[PBE] Mg3Hg in Pm-3m, on the lattice of Mg3In: VRH Poisson's ratio = 0.296, aggregate compressional wave velocity V_P = 3.239 km/s, transverse acoustic velocity v_T in polycrystalline form = 1.742 km/s, θ_D^el = 203.7 K
[HSE06@PBE] HgP4 in P41212: theoretical minimum direct energy gap = 1.094 eV
[r2SCAN+rVV10] SbCl5 in P63/mmc: V/N = 30.6 Å³/atom [experiment: volume = 31.50 Å³/atom (diffraction)]
[HSE06] U3BaCs4O12 in Im-3m: theoretical min. direct gap = 3.64 eV
[r2SCAN] ZrLi2N2 in P-3m1, (0001)-plane biaxial strain: +1.6%, cell clamped out of plane: m_h* (harmonic average over directions) = 0.515 mₑ, energy difference ΔE with respect to the unstrained lattice = 6.732 meV per atom, average in-plane normal stress (+ tensile, − compressive) = 6.944 GPa
[r2SCAN] HgCaC4 in P6/mmm: V/N = 14.4 Å³/atom
[r2SCAN] Al2MgS4 in R-3m: crystal density = 2.32 g/cm³, formation energy ΔE_cp relative to the most competing phases = 28 meV per atom, E_coh = 4.33 eV/atom
[LDA] fluorite-type SrF2, at 3 GPa: lowest ω_opt(Γ) (< 0 if imaginary) = 258.2 cm^-1
[r2SCAN] LaLiGeS4 in P2_1: theoretical min. direct gap = 3.10 eV
[HSE06] Bi2TlRbO4 in C2: theoretical min. direct gap = 3.35 eV, crystal density = 6.89 g/cm³
[PBEsol] rock-salt CaS in Fm-3m: direction-averaged CLTE (PBEsol, full QHA, T = 300 K) = 14.6 ppm/°C, PBEsol percentage of the other modes' thermal expansion cancelled at 300 K by phonons that stiffen on expansion = 0.0 % [experiment: linear thermal expansion coefficient = 14.7 10⁻⁶/K (273 to 1123 K)]
[r2SCAN] PbGeF6 in P-1: theoretical min. direct gap = 6.43 eV